formula  space group  system  functional  remark  result  experimental value
cubic Co3 O4  Fd-3m, No. 227  neutral Co-site vacancy (V_{Co}), Wyckoff position 8a at (0.12, 0.12, 0.12), Co-rich limit  r²SCAN+U  -  total magnetic moment change ΔM 1 μ_B  -
trigonal Al5 As4 Ga1 Sb2  P3m1, No. 156  -  MS0  -  heat of formation -0.4 eV atom⁻¹  -
orthorhombic Ge1 H4  P212121, No. 19  -  r²SCAN+rVV10  -  principal component of the electric field gradient at the germanium site -0.44 ×10²¹ V/m²; EFG asymmetry (Ge) 0.79; magnitude of e²qQ/h at the Ge site 2.07 MHz; highest-frequency Ge NQR line 0.326 MHz  -
I4/m Ba2CaWO6(112) on Imma Zn2SnO4(010) [spinel (110)]  -  -  r²SCAN+rVV10 with HSE06 band edges  -  VBM of Ba2CaWO6 relative to Zn2SnO4 -0.0414 eV; CBM of Ba2CaWO6 relative to Zn2SnO4 1.39 eV  -
FrNaSO4  P21/m  -  DFT (r2SCAN)  -  energy separation between the two highest valence bands 0.00 eV  -
LaPO4  P21/c  at 300 K  DFT (r2SCAN)  -  κ_L 3.5 W/(m·K); isotopically pure lattice thermal conductivity 3.5 W/(m·K); phonon thermal conductivity for a grain size of 100 nm 2.7 W/(m·K); lattice component of thermal diffusivity 1.6 mm²/s; constant-volume heat capacity 2.19 MJ/(m³ K); heat-capacity-weighted anharmonic phonon linewidth as a percentage of frequency 1.7  thermal conductivity 3.61 W/(m K) (polycrystal, 298 K, from thermal diffusivity)
tetragonal Ba1 Ge3 Ir1  I4mm, No. 107  -  DFT (r2SCAN)  -  resistivity temperature coefficient α at room temperature 0.35 % per K; specific electrical resistance at 77 K 5.1 μΩ cm; resistivity of a 8 nm nanowire along the most favorable of the three axes at room temperature 38 μΩ cm; current-weighted electron mean free path at room temperature 8.3 nm; Drude momentum relaxation time at room temperature 11 fs; electronic thermal conductivity κ_e at room temperature estimated using the Wiedemann-Franz law 25 W/(m·K)  -
orthorhombic Cs1 Lu7 Se11  Cmce, No. 64  -  HSEsol  -  calculated lowest direct bandgap 2.31 eV  -
orthorhombic La1 Mn1 O3 (001)  Pnma, No. 62  -  DFT (r2SCAN)  -  WF 4.2 eV  -
tetragonal Cl6 In1 Na1 Tl2  I4/m, No. 87  -  r²SCAN+rVV10 shifted to the HSE06 gap  -  ordinary refractive index at 589 nm 1.92; refractive index for 589 nm light polarised parallel to the c-axis 1.95  -
rocksalt UN  -  -  hybrid DFT (HSE06)  -  magnetic moment 0.9 Bohr magnetons per atom  -
orthorhombic I2 Nb40 Rb2 Sb11 Te4  Imm2, No. 44  -  r²SCAN+rVV10  -  area-weighted mean surface energy from the Wulff construction 0.33 J m⁻²; percentage area of the main crystallographic form in the equilibrium habit 88 %; degree of flatness of the equilibrium particle shape 12.77; elongation of the Wulff shape 1.01; sphericity of the Wulff shape 0.38  -
KBi4F13  I-4  K on Bi's site  hybrid DFT (HSE06)  further charges may be stable  (2-/-) CTL above the VBM 0.86 eV; (2-/-) CTL below the CBM 5.75 eV  -
orthorhombic In3 La2 Y2  Cmmm, No. 65  -  DFT (r2SCAN)  -  avg. Bader vol. (La) 34.2 Å³; avg. Bader vol. (Y) 18.8 Å³; avg. Bader vol. (In) 34.3 Å³  -
tetragonal B1 La1 Rh2 Ru1  P4/mmm, No. 123  -  DFT (r2SCAN)  -  shortest Rh–B bond length 2.12 Å; shortest Ru–B bond length 2.14 Å; shortest La–Ru bond length 3.00 Å  -
trigonal Cd1 Cl6 La1 Rb1  P-31c, No. 163  -  hybrid DFT (HSE06)  -  calculated bandgap energy 5.7 eV  -